{"formula": "Al2S2Te", "sg": "I4_1md, #109", "xc": "PBEsol", "remark": "doubtful: two programs disagree under PBEsol", "mean atomic volume [Å^3/atom]": 24.8}
{"formula": "Mg14NbSb", "sg": "Amm2, #38", "xc": "r2SCAN", "mean atomic volume [Å^3/atom]": 21.9}
{"formula": "ScGaN2", "sg": "Cmmm", "xc": "PBEsol", "mean atomic volume [Å^3/atom]": 10.4}
{"formula": "MgTi2Si4O12", "sg": "P1, #1", "xc": "r²SCAN+U", "mean atomic volume [Å^3/atom]": 11.3}
{"formula": "TiPd2Ag4", "sg": "C2/m", "case": "at 10 GPa", "xc": "PET-OMat-S (machine-learned potential)", "mean atomic volume [Å^3/atom]": 15.5}
{"formula": "Mn2Rh2C", "sg": "P4/mmm, #123", "xc": "r2SCAN", "mean atomic volume [Å^3/atom]": 12.9}
{"formula": "Zr2Sn", "sg": "Pnma, #62", "xc": "r²SCAN+SOC", "mean atomic volume [Å^3/atom]": 22.3}
{"formula": "CoSe5", "sg": "P2/m, #10", "xc": "r2SCAN", "mean atomic volume [Å^3/atom]": 21.1}
{"formula": "SmRuGe", "sg": "P4/nmm, #129", "xc": "r2SCAN", "mean atomic volume [Å^3/atom]": 20.6, "lab value": "SmRuGe (Pnma): volume 19.11 Å³/atom (diffraction)"}
{"formula": "Cs2AgAsI6", "sg": "Fm-3m, #225", "xc": "r²SCAN+rVV10", "mean atomic volume [Å^3/atom]": 39.4}
{"formula": "Zn2Ru2O5", "sg": "C2/m, #12", "xc": "r2SCAN", "mean atomic volume [Å^3/atom]": 10.7}
{"formula": "Ni4Sn5Ge3", "sg": "P-43m", "case": "+1.6% uniaxial strain along [001]", "xc": "PET-OMat-S (machine-learned potential)", "mean atomic volume [Å^3/atom]": 19.0}
{"formula": "ordered CaBr1.5Cl0.5", "sg": "P-3m1, #164", "xc": "r²SCAN+rVV10", "mean atomic volume [Å^3/atom]": 31.2}
{"formula": "Ba2AuPaS5", "sg": "Cmc2_1, #36", "xc": "r²SCAN+rVV10", "mean atomic volume [Å^3/atom]": 26.0}
{"formula": "NiPt5Se12", "sg": "C2/m, #12", "xc": "r²SCAN+rVV10", "mean atomic volume [Å^3/atom]": 21.4}
{"formula": "AmS2", "sg": "P21/m", "xc": "MS1", "remark": "not the ground state", "mean atomic volume [Å^3/atom]": 20.1}
{"formula": "Au5Cu", "sg": "Pmmm", "xc": "EAM (force field)", "mean atomic volume [Å^3/atom]": 16.1}
{"formula": "K2Li2SeS", "sg": "P4mm, #99", "xc": "r2SCAN", "mean atomic volume [Å^3/atom]": 22.9}
{"formula": "Pt5AsSe3", "sg": "P21", "xc": "r2SCAN", "mean atomic volume [Å^3/atom]": 18.7}
{"formula": "MgZrIrCo", "sg": "F-43m, #216", "case": "+3% (110) biaxial strain", "xc": "MACE-MPA-0 (machine-learned potential)", "mean atomic volume [Å^3/atom]": 16.5}
{"formula": "BaSr3Zn2", "sg": "P4mm", "case": "+2% uniaxial strain along [001]", "xc": "HSE06", "mean atomic volume [Å^3/atom]": 40.8}
{"formula": "ordered MgS0.5Se0.5", "sg": "R-3m, #166", "case": "at 5 gigapascals", "xc": "WC", "mean atomic volume [Å^3/atom]": 17.7}
{"formula": "TiPt3", "sg": "Pmmn, #59", "xc": "r2SCAN", "mean atomic volume [Å^3/atom]": 15.2, "lab value": "TiPt3 (P-3m1): volume 14.61 Å³/atom (diffraction)"}
{"formula": "TiPdGe", "sg": "Pnma", "case": "at 5 GPa", "xc": "PBEsol", "mean atomic volume [Å^3/atom]": 14.8, "lab value": "TiPdGe (P-62m) at ambient pressure: volume 15.52 Å³/atom (293 K, diffraction)"}